With r2SCAN+rVV10, we obtain for C₂₂H₂₀N₆NiS₄ in P-1 a volume of 11.2 Å³ per atom.

Calculations on Co₃InC in Pm-3m with SOGGA yield a volume of 10.7 Å³ per atom.

Calculations on SrSn₂I₆ in C2/m with r2SCAN+rVV10 yield a volume of 42.5 Å³ per atom.

In the lab, unstrained CaSnO3 (R-3) shows a volume of 13.29 Å³/atom (diffraction). Calculations on ilmenite-type CaSnO₃ (-2% biaxial strain in the (0001) plane) with DFT (r2SCAN) yield a volume of 13.1 Å³ per atom.